Computed values

At the PBE+U level, CsTlMnCl6 (space group F-43m) shows a largest atomic magnetic moment of 4.46 μB, a magnetisation μ0M of 0.00 T, a magnitude of the spin polarization at the Fermi level of 0.0 % and an E(lowest non-FM order) − E(FM) of -32 meV per magnetic atom.
According to r2SCAN+U, KCoVSiO6 (space group C2) (remark: the magnetic order is undecided) has a largest atomic magnetic moment of 2.64 μB, a magnetisation μ0M of 0.28 T and an E(lowest non-FM order) − E(FM) of 0.0 meV per magnetic atom.
According to GGA-PBE, KNi4Se2 (space group Cmmm) has a largest atomic magnetic moment of 0.47 μB, a magnetisation μ0M of 0.00 T, a magnitude of the spin polarization at the Fermi level of 0.0 % and an E(lowest non-FM order) − E(FM) of 0.0 meV per magnetic atom.
According to r2SCAN+U, the cesium cobalt oxide CsCoO2 (space group Cc) has a largest atomic magnetic moment of 2.72 μB, a magnetisation μ0M of 0.00 T and an E(lowest non-FM order) − E(FM) of -181.9 meV per magnetic atom. Experimentally, CsCoO2 (Cmce) has an ordered moment of 2.628 μB (for Co, 300 K, neutron powder diffraction).
According to r2SCAN+rVV10, BaCoON (space group P31) has a largest atomic magnetic moment of 2.05 μB, a magnetisation μ0M of 0.00 T and an E(lowest non-FM order) − E(FM) of -377 meV per magnetic atom.
According to r2SCAN+U, the zinc iron gallium oxide Zn2Fe9GaO16 (space group Pm) has a largest atomic magnetic moment of 4.00 μB, a magnetisation μ0M of 1.35 T and an E(lowest non-FM order) − E(FM) of -39 meV per magnetic atom.
At the r2SCAN+U level, Ca2FeAlO5 (space group Ima2) shows a largest atomic magnetic moment of 3.88 μB, a magnetisation μ0M of 0.00 T and an E(lowest non-FM order) − E(FM) of -222 meV per magnetic atom.
According to r2SCAN+U+rVV10, Cs2NaCrF5 (space group I4/mmm) has a largest atomic magnetic moment of 2.97 μB, a magnetisation μ0M of 0.00 T and an E(lowest non-FM order) − E(FM) of -40 meV per magnetic atom.
At the r2SCAN+U level, BiFeO3 (space group R3m) shows a largest atomic magnetic moment of 3.88 μB, a magnetisation μ0M of 0.00 T and an E(lowest non-FM order) − E(FM) of -228.1 meV per magnetic atom. When BiFeO3 (R3c) is measured, the ordered moment is 3.8 μB (for Fe, approximate) and the saturation magnetisation is 0.0013 T (298 K, approximate, epitaxial film of an antiferromagnet).
According to r2SCAN+U, LiCa4MnOs2O12 (space group P21/c) has a largest atomic magnetic moment of 3.19 μB, a magnetisation μ0M of 0.00 T and an E(lowest non-FM order) − E(FM) of -26 meV per magnetic atom.
According to r²SCAN, TaNF (space group C2) (remark: the magnetic order is undecided) has a largest atomic magnetic moment of 0.37 μB, a magnetisation μ0M of 0.00 T and a magnitude of the spin polarization at the Fermi level of 0.0 %.
At the GGA-PBE level, cesium titanium trichloride (space group P-6m2) shows a largest atomic magnetic moment of 0.70 μB, a magnetisation μ0M of 0.00 T and an E(lowest non-FM order) − E(FM) of -3 meV per magnetic atom.